Calculated properties

Compound; Space group; Functional; Result; expt.
Ca4MgGa3; P4/mmm; r2SCAN meta-GGA; "shear modulus 25.3 GPa; elastic modulus (E) 61.9 GPa; negative ratio of transverse to axial strain 0.22; density 3.20 g/cm³; bulk modulus 37.1 GPa; universal elastic anisotropy index 2.3"; -
IrAuSn4; P4/mmm; r2SCAN meta-GGA; "shear modulus 25.6 GPa; elastic modulus (E) 70.5 GPa; negative ratio of transverse to axial strain 0.38; density 10.3 g/cm³; bulk modulus 95.9 GPa; universal elastic anisotropy index 0.08"; -
CaIn₂P₂; No. 194; r2SCAN+rVV10; "shear modulus 40 GPa; elastic modulus (E) 99 GPa"; -
ZrNb₂Ge; No. 63; r2SCAN meta-GGA; "shear modulus 63.5 GPa; elastic modulus (E) 168 GPa; negative ratio of transverse to axial strain 0.32; density 7.83 g/cm³; bulk modulus 156 GPa; universal elastic anisotropy index 1.9"; -
SrO₂; No. 15; r2SCAN meta-GGA; "shear modulus 31.5 GPa; elastic modulus (E) 81.9 GPa; negative ratio of transverse to axial strain 0.30; density 4.42 g/cm³; bulk modulus 61.5 GPa; universal elastic anisotropy index 0.76"; SrO2 (tetragonal, I4/mmm): density 4.71 g/cm³ (X-ray density)
Ca₄GdO(BO₃)₃; No. 8; r2SCAN meta-GGA; "shear modulus 43.9 GPa; elastic modulus (E) 116 GPa; negative ratio of transverse to axial strain 0.32; density 3.76 g/cm³; bulk modulus 108 GPa; universal elastic anisotropy index 0.30"; density 3.736 g/cm³ (single crystal, calculated from X-ray cell)
CuAsSe; Pnma; r2SCAN meta-GGA; "shear modulus 26.9 GPa; elastic modulus (E) 71.5 GPa; negative ratio of transverse to axial strain 0.33; density 5.62 g/cm³; bulk modulus 68.2 GPa; universal elastic anisotropy index 0.93"; CuAsSe (Pbcn): density 5.5 g/cm³ (single crystal, measured density)
Ti₄CuSi₄; No. 12; r2SCAN meta-GGA; "shear modulus 100 GPa; elastic modulus (E) 248 GPa; negative ratio of transverse to axial strain 0.23; density 4.68 g/cm³; bulk modulus 156 GPa; universal elastic anisotropy index 0.25"; -
SrSn₂P₂; No. 166; r2SCAN+rVV10; "shear modulus 37.9 GPa; elastic modulus (E) 91.3 GPa; negative ratio of transverse to axial strain 0.20; density 4.99 g/cm³; bulk modulus 49.7 GPa; universal elastic anisotropy index 1.5"; -
SrRh₂P₂; No. 139; r2SCAN meta-GGA; "shear modulus 41.0 GPa; elastic modulus (E) 108 GPa; negative ratio of transverse to axial strain 0.31; density 6.40 g/cm³; bulk modulus 89.9 GPa; universal elastic anisotropy index 1.9"; -
Co₂Be₉Si; No. 115; r2SCAN meta-GGA; "shear modulus 182 GPa; elastic modulus (E) 401 GPa"; -
cubic GeTe; Fm-3m; r2SCAN+rVV10; "shear modulus 47.7 GPa; elastic modulus (E) 111 GPa; negative ratio of transverse to axial strain 0.16; density 6.33 g/cm³; bulk modulus 54.4 GPa; universal elastic anisotropy index 1.3"; "density 6.19 g/cm³ (β, cubic); GeTe (R3m): shear modulus 20 GPa (resonant ultrasound spectroscopy at room temperature), Poisson's ratio 0.27 (resonant ultrasound spectroscopy at room temperature), bulk modulus 49.9 GPa; GeTe (rhombohedral, R3m): Young's modulus 58.5 GPa (ceramic, 300 K, derived from ultrasonic sound velocities)"
Bi₁₅Po₂O₁₆Cl₁₅; No. 99; r2SCAN+rVV10; "shear modulus 30 GPa; elastic modulus (E) 76 GPa"; -
Hf3Cu4Si2; P-62m; r2SCAN meta-GGA; "shear modulus 89.6 GPa; elastic modulus (E) 227 GPa; negative ratio of transverse to axial strain 0.26; density 10.4 g/cm³; bulk modulus 160 GPa; universal elastic anisotropy index 0.42"; -
TaSb₂; No. 12; r2SCAN meta-GGA; "shear modulus 78 GPa; elastic modulus (E) 190 GPa"; -
Ba₃CaSe₄; No. 65; r2SCAN+rVV10; "shear modulus 25.3 GPa; elastic modulus (E) 63.4 GPa; negative ratio of transverse to axial strain 0.25; density 4.75 g/cm³; bulk modulus 43.0 GPa; universal elastic anisotropy index 0.91"; -
Sc₆In₂N₅; No. 194; r2SCAN meta-GGA; "shear modulus 87 GPa; elastic modulus (E) 217 GPa"; -
YInTe₂; No. 12; r2SCAN+rVV10; "shear modulus 13.5 GPa; elastic modulus (E) 34.9 GPa; negative ratio of transverse to axial strain 0.29; density 5.53 g/cm³; bulk modulus 26.9 GPa; universal elastic anisotropy index 2.1"; -
Sr₃UN₄; No. 13; r2SCAN meta-GGA; "shear modulus 58.1 GPa; elastic modulus (E) 147 GPa; negative ratio of transverse to axial strain 0.27; density 6.71 g/cm³; bulk modulus 105 GPa; universal elastic anisotropy index 0.52"; -
NiMnTeS; No. 160; r2SCAN+rVV10; "shear modulus 10.6 GPa; elastic modulus (E) 29.2 GPa; negative ratio of transverse to axial strain 0.37; density 5.52 g/cm³; bulk modulus 32.3 GPa; universal elastic anisotropy index 2.5"; -
SiS; Pnma; r2SCAN+rVV10; "shear modulus 30 GPa; elastic modulus (E) 67 GPa"; -
C₅H₅CuIN₃O; No. 15; r2SCAN+rVV10; "shear modulus 5.4 GPa; elastic modulus (E) 14.6 GPa; negative ratio of transverse to axial strain 0.36; density 2.70 g/cm³; bulk modulus 16.4 GPa; universal elastic anisotropy index 4.6"; -
TiSn(BO3)2; R-3; r2SCAN meta-GGA; "shear modulus 54 GPa; elastic modulus (E) 142 GPa"; -
YSc₂Ru₃; No. 123; r2SCAN meta-GGA; "shear modulus 53.0 GPa; elastic modulus (E) 141 GPa; negative ratio of transverse to axial strain 0.33; density 7.71 g/cm³; bulk modulus 139 GPa; universal elastic anisotropy index 0.62"; -
HfGeO₄; No. 141; r2SCAN meta-GGA; "shear modulus 96 GPa; elastic modulus (E) 251 GPa"; -
Ru16GaSi15; Fm-3m; r2SCAN meta-GGA; "shear modulus 106 GPa; elastic modulus (E) 282 GPa"; -
BaGa₁₂O₁₉; No. 186; r2SCAN meta-GGA; "shear modulus 87 GPa; elastic modulus (E) 226 GPa"; -
Zr₂Ta₄Al₃C₃; No. 15; r2SCAN meta-GGA; "shear modulus 119 GPa; elastic modulus (E) 293 GPa; negative ratio of transverse to axial strain 0.23; density 9.38 g/cm³; bulk modulus 179 GPa; universal elastic anisotropy index 0.01"; -
Pd₂CuAu; No. 123; r2SCAN meta-GGA; "shear modulus 42.1 GPa; elastic modulus (E) 117 GPa; negative ratio of transverse to axial strain 0.39; density 13.4 g/cm³; bulk modulus 172 GPa; universal elastic anisotropy index 3.4"; -
Ba4AgTa3O12; Im-3m; r2SCAN meta-GGA; "shear modulus 65.7 GPa; elastic modulus (E) 171 GPa; negative ratio of transverse to axial strain 0.30; density 7.93 g/cm³; bulk modulus 144 GPa; universal elastic anisotropy index 0.14"; -
Rb3KAu2As2; Pm; r2SCAN+rVV10; "shear modulus 10.0 GPa; elastic modulus (E) 26.2 GPa; negative ratio of transverse to axial strain 0.31; density 5.61 g/cm³; bulk modulus 22.3 GPa; universal elastic anisotropy index 2.0"; -
C15H12BrFN2O4; P1; r2SCAN+rVV10; "shear modulus 5.7 GPa; elastic modulus (E) 14.9 GPa; negative ratio of transverse to axial strain 0.31; density 1.80 g/cm³; bulk modulus 12.7 GPa; universal elastic anisotropy index 1.7"; -